DFT results

[DFT-HSE06] trigonal Cd5 Mg1 Se1 Te5 (P3m1, #156): computed direct band gap = 1.578 eV, directionally averaged hole effective mass (harmonic mean) = 0.285 m₀
[DFT-HSE06] Rb2TeCl4Br2 (I4/mmm), -0.8% uniaxial strain along [110]: computed direct band gap = 3.327 eV, directionally averaged hole effective mass (harmonic mean) = 1.410 m₀
[DFT-HSE06] tetragonal O2 Pb1 (I4_1/amd, #141): computed direct band gap = 1.564 eV
[HSE06+D3(BJ)] rhombohedral Al1 S1 Si1 (R-3m, #166): computed direct band gap = 2.263 eV
[DFT (LDA)] rhombohedral Au1 Cl1 I1 Na1 (R3m, #160): computed direct band gap = 2.390 eV
[DFT-r2SCAN] tetragonal H4 Pt1 Sr2 (I4/mmm, #139): computed direct band gap = 1.522 eV
[SCAN0] cubic Li1 O4 Rb1 S1 (F-43m, #216): computed direct band gap = 7.781 eV
[MS-PBEl] (100)-oriented orthorhombic Be1 Ge1 N2 surface (Pna2_1, #33), 12.9 Å film: computed direct band gap = 1.737 eV; vs observed: bulk Be1 Ge1 N2 (Pmc21): band gap 4.9 eV (powder, diffuse reflectance)
[DFT-HSE06] Cd3SeTe2 (P63mc): computed direct band gap = 1.141 eV
[DFT-PBEsol] tetragonal Ba1 H1 N1 (I4mm, #107): computed direct band gap = 1.561 eV
[DFT-PBEsol] stannite-type Ag2ZnSnS4, -1% biaxial strain in the (110) plane (remark: doubtful: the gap is so narrow that the bands may be crossed or inverted): computed direct band gap = 0.107 eV
[evGW@r2SCAN] Ga2AlN3 (I-4m2), at 7.5 GPa: computed direct band gap = 4.723 eV; vs observed: Ga2AlN3 (alloy, P63mc): band gap 4.09 eV (film, photoluminescence peak)